{"compound": "Eu2Ge", "space_group": "Pnma", "method": "DFT (r2SCAN)", "mean atomic volume [Å^3/atom]": 29.8, "measured": "volume = 31.35 Å³/atom (diffraction)"}
{"compound": "GeVAsO6", "space_group": "P312", "method": "PET-OMat-S (machine-learned potential)", "mean atomic volume [Å^3/atom]": 11.7}
{"compound": "La3CuZrS7", "space_group": "P63", "system": "-1.2% biaxial strain in the (10-10) plane", "method": "DFT-PBEsol", "mean atomic volume [Å^3/atom]": 22.6}
{"compound": "Pt2Cr3Te4", "space_group": "P3m1", "method": "DFT (r2SCAN)", "mean atomic volume [Å^3/atom]": 24.9}
{"compound": "TlCu5V3O13", "space_group": "P-1", "method": "r²SCAN+U", "mean atomic volume [Å^3/atom]": 12.2, "measured": "volume = 12.24 Å³/atom (diffraction)"}
{"compound": "Ru4RhAl5", "space_group": "P4/mmm", "method": "r²SCAN+rVV10", "mean atomic volume [Å^3/atom]": 13.2}
{"compound": "zirconium oxide", "space_group": "P3_121", "method": "rigid-ion Morse (force field)", "mean atomic volume [Å^3/atom]": 27.8, "measured": "ZrO2 (P21/c): volume = 11.72 Å³/atom (diffraction)"}
{"compound": "TaV2 Laves phase", "space_group": "Fd-3m", "method": "revTPSS", "mean atomic volume [Å^3/atom]": 14.7, "measured": "volume = 15.29 Å³/atom (diffraction)"}